{"formula": "Bi₄Sb₂Te₉", "sg": "#12", "case": "isolated sheet, 1 layer thick", "xc": "r2SCAN+D3(BJ)", "cleavage energy [J/m²]": 0.30}
{"formula": "NiMn₂Ca₃Si₃", "sg": "#129", "xc": "r²SCAN", "largest atomic moment [μB]": 3.71, "magnetisation [T]": 0.00, "size of the spin polarisation at Fermi level [%]": 0.0, "lead of parallel spins over the best other order [meV per magnetic atom]": -297}
{"formula": "BePd₆Er₂", "sg": "#225", "xc": "r²SCAN", "volume [Å³ per atom]": 16.0}
{"formula": "Cs3HgMn2Cl9", "sg": "R-3m", "xc": "r2SCAN+U+rVV10", "net moment [μB per atom]": 0.00}
{"formula": "ZnMg₃O₄", "sg": "#221", "xc": "HSE06", "energy of formation [eV per atom]": -2.46}
{"formula": "TiLi₂K₂Se₄", "sg": "#72", "xc": "r²SCAN", "calculated band gap [eV]": 2.17}
{"formula": "Zr3Co5CuSn3", "sg": "P3m1", "case": "double counting: fixed, kelvin: 600", "xc": "PBEsol+DMFT at 600 K with a fixed double counting", "magnetic ions' share of the states at the poorer edge of the gap by DMFT, taken as 0 if there is no gap or a wide band sets it [%]": 0.0}
{"formula": "CsSbO₂", "sg": "#15", "xc": "HSE06", "static permittivity": 9.6}
{"formula": "MnCr5O16", "sg": "P21/c", "case": "element: Li", "xc": "r²SCAN", "mean binding energy of Li in the voids [eV per atom]": 4.30, "mean voltage on filling with Li [V]": 4.30, "swelling on filling with Li [%]": -6.7, "Li atoms taken up per formula unit": 2, "energy above rivals once filled with Li [meV per atom]": 12}
{"formula": "ScY₃O₆", "sg": "#206", "xc": "r²SCAN", "remark": "without LO-TO splitting", "top optical phonon [cm⁻¹]": 605}
{"formula": "TlFeS2", "sg": "C2/m", "xc": "r2SCAN+rVV10", "density-of-states mass of the electrons [mₑ]": 4.57, "electron mass in the lightest direction [mₑ]": 2.42, "electron mass in the heaviest direction [mₑ]": 4.05, "electrons' distance to the next band at their edge [eV]": 0.12, "density-of-states mass of the holes [mₑ]": 3.03, "hole mass in the lightest direction [mₑ]": 1.06}
{"formula": "ICl", "sg": "P21/c", "xc": "r2SCAN+rVV10", "volume [Å³ per atom]": 33.3, "experiment": "volume = 35.72 Å³/atom (diffraction)"}
{"formula": "L10 CuNi", "xc": "PET-OMAD-S (machine-learned potential)", "bulk modulus [GPa]": 190}
{"formula": "antifluorite Mg2Sn", "sg": "Fm-3m", "case": "on the lattice of Mg2Pb", "xc": "PET-OMAD-S (machine-learned potential)", "lowest optical phonon at the zone centre (negative if imaginary) [cm⁻¹]": 170.8}
{"formula": "vacancy-ordered double perovskite TiCs₂Cl₆", "xc": "HSEsol", "calculated band gap [eV]": 3.64, "experiment": "TiCs2Cl6 (Fm-3m): optical gap = 2.54 eV (film, optical absorption onset)"}
{"formula": "HgZnSSe", "sg": "#156", "case": "under 1 GPa", "xc": "GLLB-SC", "hole mass (harmonic mean over directions) [m_e]": 0.218}